Experimental results

| composition | unit cell volume [Å³], measured |
|---|---|
| CuAl2 (khatyrkite, I4/mcm, Z = 4, X-ray diffraction) | 180 |
| IrAs3 (unfilled skutterudite, Im-3, 32 atoms per cell, powder XRD) | 608 |
| MnCu2SnS4 (I-42m, Z = 2, single crystal, 15.2 K, single-crystal neutron diffraction) | 328 |
| Mn23C6 (cubic, Fm-3m, Z = 4) | 1190 |
| La3B2N5 (P21/c, 80 atoms per cell, diffraction) | 1100 |
| MnNi3 (L1_2, Pm-3m, Z = 1) | 46 |
| ZnSiP2 (I-42d, 16 atoms per cell) | 304 |
| Li (bcc, Im-3m, 2 atoms per cell, 293 K, average of several determinations, X-ray diffraction) | 43 |
| SiC (2H, P63mc, Z = 2) | 42 |
| C6H14O5NCl (P21, Z = 2, 295 K, diffraction) | 471 |
| LiMn2O4 (Fd-3m, Z = 8, powder XRD) | 556 |
| C12H16FeN6O2S2 (P-1, 39 atoms per cell, 293 K, diffraction) | 437 |
| LiAlO2 (P41212, Z = 4) | 168 |
| NaPb3 (Pm-3m, Z = 1) | 117 |
| La3Os2O10 (C2/m, Z = 2, diffraction) | 395 |
| TbTe (NaCl type, Fm-3m, Z = 4, 298 K) | 229 |